Measured properties

| formula | cell volume, experimental |
|---|---|
| UPbSe2O8 (Pmc21, 48 atoms per cell, 293 K, diffraction) | 780.1 Å³, or 16.25 Å³ per atom |
| PdSb2 (C2 (pyrite type), Pa-3, Z = 4, diffraction) | 268.3 Å³, or 22.36 Å³ per atom |
| Ba2FeWO6 (I4/mmm, 20 atoms per cell, diffraction) | 267.7 Å³, or 13.38 Å³ per atom |
| HfS2 (C6, P-3m1, Z = 1) | 66.8 Å³, or 22.27 Å³ per atom |
| ScNiGa (Pnma, 12 atoms per cell, Guinier powder XRD) | 189.8 Å³, or 15.82 Å³ per atom |
| N2H6F2 (R-3m, hexagonal axes, Z = 3) | 245.7 Å³, or 8.19 Å³ per atom |
| Cu2MnSnS4 (I-42m, Z = 2, single crystal, 293 K, single-crystal X-ray diffraction) | 333.8 Å³, or 20.86 Å³ per atom |
| Na3KAl4Si4O16 (nepheline, P63, 56 atoms per cell) | 724.1 Å³, or 12.93 Å³ per atom |
| Cu3Pd (P4/mmm, 4 atoms per cell, diffraction) | 50.01 Å³, or 12.50 Å³ per atom |
| Ba3Te2O9 (P63/mmc, Z = 2, powder, X-ray and neutron diffraction) | 425.4 Å³, or 15.19 Å³ per atom |
| C5H3FN2 (P-1, Z = 4, 293 K, diffraction) | 474.4 Å³, or 10.78 Å³ per atom |
| RbSb (P21/c, Z = 8, 293 K, diffraction) | 659.9 Å³, or 41.24 Å³ per atom |
| U2Fe3Si (MgZn2 type, P63/mmc, Z = 2) | 176.9 Å³, or 14.74 Å³ per atom |
| H16C6N12Cl2O (Cmc21, Z = 4, 210 K, diffraction) | 1447 Å³, or 9.77 Å³ per atom |
| C7H8AgN3O4 (P-1, 46 atoms per cell, 153 K, diffraction) | 468.3 Å³, or 10.18 Å³ per atom |
| BaCO3 (Pnma, Z = 4, 298 K, diffraction) | 304.6 Å³, or 15.23 Å³ per atom |
| Ce (P63/mmc, 2 atoms per cell, diffraction) | 68.76 Å³, or 34.38 Å³ per atom |
| SnSe (Fm-3m, 8 atoms per cell, diffraction) | 218.2 Å³, or 27.27 Å³ per atom |
| CrTe2 (P-3m1, Z = 1, powder X-ray diffraction) | 75.82 Å³, or 25.27 Å³ per atom |
| NaC2O3N2H3 (P21/m, 22 atoms per cell, 150 K, diffraction) | 220.7 Å³, or 10.03 Å³ per atom |
| BaEr2Te4 (Pnma, Z = 4, diffraction) | 964.2 Å³, or 34.43 Å³ per atom |
| HS2NCl2O4 (P21/c, 40 atoms per cell, diffraction) | 663.6 Å³, or 16.59 Å³ per atom |
| NaH2Pd3 (Cmmm, Z = 2, powder X-ray and neutron diffraction) | 136.9 Å³, or 11.41 Å³ per atom |
| ErH2ClO2 (P21/m, 12 atoms per cell, 140 K, diffraction) | 143.1 Å³, or 11.92 Å³ per atom |
| LaCrGe3 (P63/mmc, Z = 2, 295 K, diffraction) | 192 Å³, or 19.20 Å³ per atom |
| CuGaTe2 (I-42d, 16 atoms per cell, X-ray diffraction) | 432.7 Å³, or 27.04 Å³ per atom |
| GeSe (NaCl type, Fm-3m, Z = 4, 924 K, X-ray diffraction) | 188.1 Å³, or 23.52 Å³ per atom |
| Li5AlO4 (Pmmn, 20 atoms per cell, diffraction) | 186.9 Å³, or 9.35 Å³ per atom |
| CrN (Fm-3m, Z = 4, diffraction) | 71.37 Å³, or 8.92 Å³ per atom |
| LiNiO2 (α-NaFeO2 type, R-3m, hexagonal axes, Z = 3) | 101.8 Å³, or 8.48 Å³ per atom |
| SrTa2Bi2O9 (Cmc21, 56 atoms per cell, diffraction) | 763.5 Å³, or 13.63 Å³ per atom |
| HoZn (CsCl type, Pm-3m, Z = 1, 298 K) | 44.66 Å³, or 22.33 Å³ per atom |